Simulation summary

When ZnP2 (P21/c) is measured, the band gap is 1.6 eV (a direct gap, at an unstated temperature, from exciton absorption spectra) and the band gap is 1.6 eV (black modification (type 2), single crystal, 2 K, from D exciton series, E perpendicular to c). hybrid DFT (HSE06) predicts that beta-ZnP2 (P21/c) has a computed lowest direct bandgap of 1.44 eV and a computed band gap in the presence of spin-orbit coupling of 1.44 eV.

hybrid DFT (HSE06) gives CdHgZn₂Te₄ (Cm) (under uniaxial strain of +1% in the [100] direction) a first-shell Cd bond distance (max.) of 2.845 angstrom and an average lateral strain of -0.257 %.

DFT (r2SCAN) predicts that CaScAlSiO₆ (P2₁/c) has an E_form of -3.45 eV/atom.

r2SCAN+rVV10 gives Cr₃RhTe₈ (R3̄m) an average Bader volume of Cr of 11.8 Å3, an average Bader volume of Rh of 17.3 Å3 and an average Bader volume of Te of 32.8 Å3.